According to PBEsol, orthorhombic PbGe3Si (No. 44) (+3% uniaxial strain along [010]) has a volume of 26 Å³/atom. At the optPBE-vdW level, monoclinic Nb4NiPt intermetallic (No. 10) shows a volume of 16 Å³/atom. According to r2SCAN, monoclinic Mn2Fe7Si3 (manganese iron silicide) (No. 11) has a volume of 12 Å³/atom. At the r2SCAN level, trigonal CdZn2O3 (cadmium zinc oxide) (No. 156) shows a volume of 13 Å³/atom. According to r2SCAN, orthorhombic Mn3Al intermetallic (No. 47) has a volume of 14 Å³/atom. According to r2SCAN, monoclinic Tl2MoO6 (thallium molybdenum oxide) (No. 13) has a volume of 13 Å³/atom. At the r2SCAN level, Cu3In2 (P-3m1) shows a volume of 17 Å³/atom. At the PBEsol level, NbWIr6 (P-3m1) (2 + 2 superlattice) shows a volume of 14 Å³/atom. According to r2SCAN, Y6Ru5Rh (Cmmm) has a volume of 20 Å³/atom. At the rigid-ion Morse (force field) level, orthorhombic Ca2Al2O5 (calcium aluminum oxide) (No. 46) (at 4 GPa) shows a volume of 11 Å³/atom. At the r2SCAN level, rhombohedral Y2ScInO6 (yttrium scandium indium oxide) (No. 148) shows a volume of 14 Å³/atom. According to r2SCAN, monoclinic Ba6Sr3Ca2 intermetallic (No. 12) has a volume of 60 Å³/atom. At the r2SCAN level, cubic La6C2InSb (No. 225) shows a volume of 28 Å³/atom. According to HSE06, SnSi4Ge3C2 (Imm2) has a volume of 17 Å³/atom. According to OFR2, orthorhombic MgCdZnSe3 (magnesium cadmium zinc selenide) (No. 44) has a volume of 25 Å³/atom. According to HSE12s+SOC, orthorhombic RuNi5Si6 (ruthenium nickel silicide) (No. 25) has a volume of 11 Å³/atom. According to r2SCAN, AlPO4 (Pm) has a volume of 14 Å³/atom. Experiment gives AlPO4 (P3121) a volume of 12.89 Å³/atom (diffraction). According to r2SCAN, rhombohedral Pd5Pb intermetallic (No. 166) has a volume of 16 Å³/atom. At the rev-vdW-DF2 level, hexagonal BN shows a volume of 9 Å³/atom. Measurements on BN (P63/mmc) find a volume of 9.04 Å³/atom (diffraction). At the r2SCAN level, hexagonal ZrAgZn intermetallic (No. 187) shows a volume of 18 Å³/atom. At the LAK level, orthorhombic Hf3Ir2PdGaAl2 (No. 38) shows a volume of 17 Å³/atom. At the rVV10 level, rhombohedral ZrF2 (zirconium fluoride) (No. 160) shows a volume of 14 Å³/atom. According to HISS+SOC, rhombohedral IrPdO2 (iridium palladium oxide) (No. 166) has a volume of 12 Å³/atom. At the r2SCAN level, orthorhombic InAlPSb (No. 26) shows a volume of 27 Å³/atom. According to r2SCAN+rVV10, hexagonal Pt2AsSe (No. 187) has a volume of 18 Å³/atom. According to HSE06, InGa2AlP2As2 (Cm) has a volume of 23 Å³/atom. According to r2SCAN, tetragonal ZnIn2SiP4 (No. 121) has a volume of 22 Å³/atom. At the PBEsol+D3(BJ) level, CFN (Pmmn) (at 1.5 GPa) shows a volume of 13 Å³/atom. According to PBEsol, rhombohedral CuMn2NbO6 (copper manganese niobium oxide) (No. 146) has a volume of 10 Å³/atom. According to r2SCAN, Y2Ag3Sn (Fmmm) has a volume of 23 Å³/atom. At the r2SCAN level, orthorhombic Zr2TaSi2 (zirconium tantalum silicide) (No. 65) shows a volume of 18 Å³/atom. At the MACE-MPA-0+D3(BJ) (machine-learned potential) level, triclinic C8H14O4 (No. 1) (remark: doubtful: it relaxed to a cell whose proportions differ from the given one's by over 8%) shows a volume of 9 Å³/atom. Measurements on C8H14O4 (P1) find a volume of 8.53 Å³/atom (296 K, diffraction).